Simulation summary

- W(PO4)F in C2/c, at 600 K: r2SCAN+U lattice thermal conductivity within one 100 nm grain (a) 1.8 W/(m K), lattice thermal conductivity within one 100 nm grain (b) 1.4 W/(m K), lattice thermal conductivity within one 100 nm grain (c) 1.9 W/(m K)
- Bi2PtIrO8 in P2/m: r²SCAN mean Bader charge (Bi) 2.17 e, mean Bader charge (Pt) 1.65 e, mean Bader charge (Ir) 2.02 e, mean Bader charge (O) -1.00 e
- 8H-silicon carbide, +3% uniaxial deformation along [1-100]: r2SCAN0 computed band gap 3.41 eV [experiment: unstrained SiC (8H, P63mc): band gap 2.86 eV (indirect, exciton gap)]
- C8H18Br4Si2 in P-1: r2SCAN+rVV10 bulk modulus 10 GPa
- Na2NpTeO7 in Ama2: r²SCAN nearest neighbours (Np–O) 1.82 Å, nearest neighbours (Te–O) 1.89 Å, nearest neighbours (Na–O) 2.33 Å
- CaTa2O6 (calcium metatantalate) in Pnma, (010) surface, terminated by a half layer of CaO2, with O beneath: r²SCAN surface energy 1.20 J/m2
- YHfCu in P4/nmm: r2SCAN+D3(BJ) formation energy -0.09 eV/atom
- diamond cubic silicon, interstitial nickel: HSE (remark: at or just beyond a band edge in HSE06) transition level above valence band (+1/0) -0.02 eV, transition level below conduction band (+1/0) 1.16 eV
- Ca2Li3Ga in Cm: r²SCAN mean distance from the Li site to its first shell of neighbours 3.188 Å
- Hf2Sn in Pnma, (103) surface: r²SCAN surface energy 1.68 J/m2
- Y4ZnTe in Pnma: r²SCAN states at the Fermi level per eV per atom of its element (Y 4d) 0.98, states at the Fermi level per eV per atom of its element (Zn 3d) 0.010, states at the Fermi level per eV per atom of its element (Te 5s) 0.008, states at the Fermi level per eV per atom of its element (Te 5p) 0.048
- CaZn2Al2 in I4/mmm: r²SCAN highest mode slope 8.0 cm-1/GPa, highest mode Gruneisen parameter 1.98, least Gruneisen parameter of modes from 50 cm-1 1.3, bulk modulus 69 GPa
- MgGeSbAs in P-4, superlattice period 2 + 2: HSE electron effective mass 0.10 m_e
- ScMn5Ga7 in Imm2: r²SCAN formation energy -0.25 eV/atom
- HfGaGe in Cmcm, (010) surface: r²SCAN adsorption energy of O by r2SCAN -0.73 eV
- KSi2P3 in C2/c, germanium atom occupying a phosphorus lattice site, 8f site at (0.13, 0.19, 0.32): r2SCAN with HSE06 band edges unpaired electrons (charge +1) 0.00, unpaired electrons (charge 0) 1, unpaired electrons (charge -1) 0.00
- CaTiPb2O6 in P4mm: GLLB-SC computed band gap 1.57 eV
- KYGeS4 in P21: HSE lattice constant a 6.520 Å, lattice constant b 6.690 Å, lattice constant c 8.716 Å [experiment: a = 6.428, b = 6.641, c = 8.612 Å (single crystal, 293 K, single-crystal X-ray diffraction, on the paper's own axes)]
- glassy AlPOx (Al:P = 71:29): r2SCAN+rVV10 (remark: a learned potential made the glass) harmonic heat capacity (500 K) 0.985 J/(g K), harmonic heat capacity (600 K) 1.04 J/(g K)
- Nb3NiAl3Si2 in P-62m: r²SCAN plasma frequency 1.79 eV, rms Fermi velocity 3.12 ×10⁵ m/s, resistivity times mean free path 50.9 ×10⁻¹⁶ Ω m², lowest plasma frequency 1.60 eV, highest plasma frequency 2.11 eV, resistivity times mean free path along best axis 38.0 ×10⁻¹⁶ Ω m²
- NaAg2AsS4 in I-42m: r²SCAN electron mass (in the ab plane) 0.32 m_e, electron mass (along c) 0.26 m_e
- Zr5In4Al in P4/mmm, (111) surface: r²SCAN surface energy 1.43 J/m2
- SrTiO3 (strontium titanium oxide) in R-3: r²SCAN (remark: has imaginary modes) most imaginary phonon frequency -48 cm-1, highest phonon frequency 753 cm-1, highest longitudinal phonon frequency at gamma 753 cm-1
- B2 ErZn in Pm-3m: r²SCAN absorption of a small sphere in water (400 to 700 nm) 16 μm²/μm³, absorption of a small sphere in water (700 to 1350 nm) 6.7 μm²/μm³